DFT results

yttrium sulfofluoride (P-6m2, no. 187) was studied in DFT (LDA), where its average volume per atom equals 15.9 Å³ per atom. In the lab, YSF (P63/mmc) shows a volume of 19.88 Å³/atom (diffraction).
MgHfPdIn (F-43m) was studied in DFT (r2SCAN), where its average volume per atom equals 19.0 Å³ per atom.
LaAt3 (Cmcm, no. 63) was studied in rVV10, where its average volume per atom equals 42.8 Å³ per atom.
Within DFT (PBEsol), VPbO3 (P2_1/m, no. 11) (spin-restricted) is found to have an average volume per atom of 14.4 Å³ per atom. Measurements on VPbO3 (P4mm) find a volume of 13.45 Å³/atom (90 K, diffraction).